When monoclinic indium niobate is calculated with r²SCANh, the bulk modulus is 189 GPa. Experimentally, it has a bulk modulus of 179 GPa (powder, synchrotron X-ray diffraction under pressure).
When rhombohedral Mg₂Au₄AlSn [No. 166] is calculated with DFT-r2SCAN, the bulk modulus is 92 GPa.
We ran DFT-r2SCAN on tetragonal SrPd₂Zn₂ [No. 139] and found that its bulk modulus is 80 GPa.
We ran PET-OMAD-S (machine-learned potential) on niningerite (magnesium sulfide) and found that its bulk modulus is 71 GPa. Experimentally, MgS (Fm-3m) has a bulk modulus of 78.9 GPa (powder, high-pressure equation of state).
When monoclinic Sc₆TeSe₄ [No. 12] is calculated with MACE-MPA-0 (machine-learned potential), the bulk modulus is 69 GPa.
When MnCo5 [Cmmm] is calculated with DFT-r2SCAN, the bulk modulus is 177 GPa.
When trigonal Zr₄CSb₂As [No. 164] is calculated with PET-OMAD-S (machine-learned potential), the bulk modulus is 126 GPa.
When KSi2N3 [Cmc21] is calculated with DFT-r2SCAN, the bulk modulus is 200 GPa.
When hexagonal Nb₂PtGa₃ [No. 194] is calculated with DFT-r2SCAN, the bulk modulus is 185 GPa.
We ran DFT-PBEsol on tetragonal Lu₂Pt₂In [No. 127] (in the unit cell of Y₂Pt₂In) and found that its bulk modulus is 94 GPa.
When FeRuGe3 [P-4c2] is calculated with DFT-r2SCAN, the bulk modulus is 154 GPa.
We ran DFT-r2SCAN on orthorhombic V₂CoPt₆ [No. 69] and found that its bulk modulus is 234 GPa.